LaP2 [Cc]
functional: DFT (PBEsol)
lattice parameter a: 12.37 Å
unit-cell parameter b: 13.81 Å
length of lattice vector c: 8.721 Å
angle β between the conventional lattice vectors a and c: 134.6 °
experiment: a = 12.505, b = 13.942, c = 8.883 Å (on the paper's own axes)

ordered Mg0.75Zn0.25S [P-43m]
functional: DD-r2SCANH with spin-orbit coupling
theoretical energy gap: 5.1 eV

ordered Hf0.5Ti0.5Pd7 [P4/mmm]
functional: r2SCAN meta-GGA
reflectance at a wavelength of 450 nm: 58 %
reflectance at a wavelength of 550 nm: 62 %
reflectance at a wavelength of 633 nm: 62 %
reflectance at a wavelength of 650 nm: 63 %

Pa6NpN12 [R-3]
functional: r2SCAN meta-GGA
remark: without LO-TO splitting
highest phonon wavenumber at q = 0 (without LO–TO splitting): 709 cm-1